Within PBEsol, an indium-for-lead substitution in CdPbS2 (R-3m) (1-in-7 replacement) is found to have a lattice constant a of 3.986 Å, a lattice constant c of 19.46 Å, a mean distance from the doped site to its 6 nearest neighbours of 2.841 Å and a change in volume per atom of -1.111 %. Within LDA, CN2Nb2W (Ima2) is found to have a calculated band gap of 0.00 eV. Br4Li3Rb (Pmn2_1) was studied in PBE, where its magnetic moment equals 0.00 μB/atom. MgTlSb (Pnma) was studied in r²SCAN, of the electrons alone, where its birefringence equals 0.317 and its refractive index equals 4.445. BrCs3Po (P3m1) was studied in HSE06, where its calculated least direct gap equals 2.29 eV. K2HgTe2 (Ibam) was studied in r²SCAN+rVV10, where its density equals 4.72 g/cm³, its energy above competing phases equals -25 meV/atom and its cohesive energy equals 2.40 eV/atom. A neutral Nb-on-W antisite (site 2 of 2) in TaNbW2Se8 (Pmm2) (24-atom cell, from the pure elements) was studied in PET-MAD-S 1.6 (machine-learned potential) (remark: doubtful: it includes the strain energy of another functional's geometry), where its formation energy equals -1.27 eV. CsPoF5 (P4mm) was studied in PBEsol, where its calculated least direct gap equals 3.67 eV. As measured, MoS2 (P63/mmc) has a volume of 17.86 Å³/atom (diffraction). moly disulfide (P6_3/mmc) was studied in HSE06+D3, where its volume equals 16.6 Å³/atom. As2SnZn2 (P-3m1) was studied in r2SCAN, where its magnetic moment equals 0.00 μB/atom. Within HSE06, HgRaSe2 (Amm2) is found to have a calculated least direct gap of 2.04 eV. SmIn6Sb (Cmcm) was studied in r2SCAN (remark: 4f levels left out), where its calculated band gap equals 0.00 eV. An isolated sheet of Janus SSeSn (1L) was studied in MACE-MPA-0+D3(BJ) (machine-learned potential), where its cleavage energy equals 0.36 J/m2. Measurements on CaF2 (Fm-3m) find a thermal conductivity of 10 W/(m K) (295 K). Within PBEsol, CaF2 (Fm-3m) is found to have a lowest optical phonon at the zone centre (negative if imaginary) of 254.0 cm⁻¹, a mean lattice thermal conductivity at 300 K of 9.572 W/(m K) and a mean lattice thermal conductivity at 300 K with a single isotope of each element of 9.619 W/(m K). Within HSE06, BaTiF6 (Fm-3m) is found to have a calculated band gap of 7.27 eV. Within revPBE, LaZn (Pm-3m) (-1.5% biaxial strain in the (110) plane) is found to have a density of states within about 0.2 eV of the Fermi level of 1.026 states/eV per atom, a mean Fermi velocity of 4.104 10⁵ m/s, an energy relative to the unstrained cell of 2.826 meV/atom and a mean in-plane stress, positive in tension of -1.365 GPa.